Formula & Space group & System & Theory & Remark & Result & observed \\
\hline
1T-SnSe2 & P-3m1 & Br on Se's site, in the growth that favours it most & r2SCAN+rVV10 with HSE06 band edges & further charges may be stable & defect formation energy at the valence band maximum (q = +1) -0.59 eV; defect formation energy at the valence band maximum (q = 0) 0.69 eV & - \\
Ca2ZrTiSi2O10 & P-1, no. 2 & - & r²SCAN & - & m_e* along a 2.1 m_e & - \\
Ar & P63/mmc, no. 194 & at 8 gigapascals & HSE06+BSE & - & E_B of the lowest-lying direct exciton 1.298 eV; energy of the first bright exciton 9.978 eV; refractive index at λ = 589 nm from the Bethe–Salpeter equation 1.611 & Ar (Fm-3m) at ambient pressure: exciton binding = 2.06 eV (by optical transmission); Ar (solid, Fm-3m) at ambient pressure: refractive index = 1.29 (20 K) \\
BiPt3O8 & P63mc, no. 186 & - & r²SCAN & - & wavelength of the reflectance dip 670 nm; reflectance at the dip 16 % & - \\
BaCrF5 & P212121, no. 19 & at 300 kelvin & r2SCAN+U & - & lattice thermal conductivity 1.3 W/m·K; lattice thermal conductivity κ_pure of isotopically pure material 1.3 W/m·K; κ_ph with boundary scattering for 100 nm grains 1.2 W/m·K; phonon thermal diffusivity 0.52 mm²/s; ρc_v 2.50 MJ/(m³ K); heat-capacity-weighted anharmonic linewidth (% of frequency) 3.4 & - \\
LiSr3Be3(BO3)3F4 & R3m & - & r²SCAN & - & distance between the nearest boron and oxygen atoms 1.37 Å; distance between the nearest beryllium and oxygen atoms 1.59 Å; distance between the nearest beryllium and fluorine atoms 1.66 Å; distance between the nearest lithium and fluorine atoms 1.82 Å; distance between the nearest strontium and fluorine atoms 2.43 Å & - \\
LaIn(AsO4)2 & I-4, no. 82 & - & r²SCAN & signs depend on the cell's orientation & e14 component of the piezoelectric stress tensor -0.17 C/m2; e15 component of the piezoelectric stress tensor 1.10 C/m2; e31 component of the piezoelectric stress tensor 1.10 C/m2; e36 component of the piezoelectric stress tensor 0.03 C/m2 & - \\
ScAlTe3 & Ama2, no. 40 & - & r2SCAN+rVV10 & - & first-step O2 uptake by mass 2.1 % & - \\
FePdAl2 & P4/mmm, no. 123 & - & r²SCAN & - & per-atom electron population of the occupied Fe(3d) states 7.1; occupied Fe 3d band center relative to the Fermi level -1.59 eV; per-atom electron population of the occupied Pd(4d) states 9.4; occupied Pd 4d band center relative to the Fermi level -4.03 eV; per-atom electron population of the occupied Al(3p) states 2.3; occupied Al 3p band center relative to the Fermi level -4.06 eV & - \\
KZnCrF6 & P-31c, no. 163 & at 300 kelvin & r2SCAN+U & - & lattice thermal conductivity κ_L in the a direction 2.7 W/m·K; LTC along the b-axis 2.7 W/m·K; lattice thermal conductivity along the c axis 0.96 W/m·K & - \\
SiSeS & Pna21, no. 33 & - & HSE & - & theoretical minimum vertical gap between the valence and conduction bands 3.62 eV & - \\
RbLiNpCl6 & P-31c, no. 163 & - & r2SCAN+rVV10 & - & averaged Rb self-IFC 30 N/m; averaged Li self-IFC 23 N/m; averaged Np self-IFC 269 N/m; averaged Cl self-IFC 63 N/m & - \\
CdMnH2Cl8 & C2/m, no. 12 & - & r2SCAN+U+rVV10 & - & E_form -0.91 eV atom⁻¹ & - \\
chalcopyrite ZnSiP2 & - & Va_P defect, Δμ at the growth limit of lowest defect ΔH_f & r2SCAN with HSE06 band edges & - & defect formation energy with E_F halfway between the VBM and CBM 2.52 eV & - \\
Ho(0001)/HfGeTe4(010) & - & - & r2SCAN+rVV10 with HSE06 band edges & this method failed a lab check: a barrier's change between two metals on one substrate; 4f levels left out & φ_Bn 0.19 eV; φ_Bp 0.47 eV & - \\
BaCu4S3 & Cmcm & K on Ba's site & HSE & The perfect crystal gains by a distortion that a defect or a carrier set off in another calculation, so it is probably unstable at 0 K, and these numbers are for the undistorted form & acceptor ionization energy (0/-) 0.01 eV; (0/-) acceptor level below the conduction band 0.87 eV & - \\
NaAlSi3O8 & P-1 & - & r²SCAN & - & one-dimensional rms displacement of Na atoms at 298 K 0.177 Å; one-dimensional rms displacement of Al atoms at 298 K 0.080 Å; one-dimensional rms displacement of Si atoms at 298 K 0.077 Å; one-dimensional rms displacement of O atoms at 298 K 0.109 Å & - \\
Sr4TeSe3 & P2/c, no. 13 & - & r2SCAN+rVV10 & - & rms displacement of Se along the a axis at 298 K 0.099 Å; root-mean-square displacement of selenium atoms along b at 298 K 0.099 Å; rms displacement of Se along c at 298 K 0.099 Å & - \\
AgPdNpO6 & C2/c, no. 15 & - & r²SCAN & - & total magnetic moment per atom 0.21 μ_B/atom & - \\
AlSe & C2/m, no. 12 & at 600 kelvin & r2SCAN+rVV10 & - & phonon frequency below which 50% of the heat is carried for a grain size of 100 nm 65 cm^-1; phonon frequency below which 90% of the heat is carried for a grain size of 100 nm 119 cm^-1 & - \\
Tl3Cr2Cl7 & I4/mmm & - & r2SCAN+U+rVV10 & - & Fermi-level density of states 0.16 per eV per atom & - \\
LaGaO3/LaScO3 heterojunction on a (001) BaTiO3 substrate & - & - & a dielectric-dependent hybrid + spin-orbit coupling & - & VBO (LaGaO3 − LaScO3) 0.003 eV; theoretical E_g(LaGaO3) 5.449 eV; theoretical E_g(LaScO3) 6.198 eV & - \\
CsLaSeTe & R3m & - & HSE & - & E_form -1.86 eV atom⁻¹ & - \\
orthorhombic Lu2Mo3O12 & - & Be_i defect & r²SCAN & - & binding energy (BE) of one additional Be atom -0.03 eV; excess volume of the cell with one added Be atom over the pristine cell -6.8 Å3; net cell magnetic moment change ΔM for one added Be atom 2 μB & - \\